crystal, space group, system, observed, theory, V/N [Å^3/atom]
nickel hafnium oxide (NiHf2O5), "C2/m, #12", -, -, r2SCAN+U, 11.9
zincblende titanium mononitride, -, -, TiN (Fm-3m): volume 9.51 Å³/atom (diffraction), r2SCAN, 12.0
Zr-Pt-Au compound ZrPtAu, "Cmcm, #63", -, -, r2SCAN, 18.1
lanthanum iridium oxide (La3IrO), "Pnma, #62", -, -, r2SCAN, 24.1
hafnium molybdenum carbide (HfMoC2), "R3m, #160", -, -, SevenNet-0 (machine-learned potential), 11.6
Hf-Mo-Co compound Hf2MoCo3, "P6_3/mmc, #194", -, -, r2SCAN, 14.8
Na2Cd2OTe2, "C2/m, #12", -, -, r2SCAN, 25.6
MoSi2, Fddd, -, MoSi2 (I4/mmm): volume 13.42 Å³/atom (diffraction), r2SCAN, 13.3
BiSb3Te3, "R-3m, #166", -, -, optPBE-vdW, 34.6
In4Ga3P3As4, "R3m, #160", +3% uniaxial strain along [0001], -, PBEsol, 25.0
Sr-Mg-Zn-Ga compound SrMgZnGa2, "I-4m2, #119", at 4 GPa, -, PBEsol, 20.0
C12H44Cl12In2N6O4, "P-1, #2", -, -, r2SCAN+rVV10, 10.8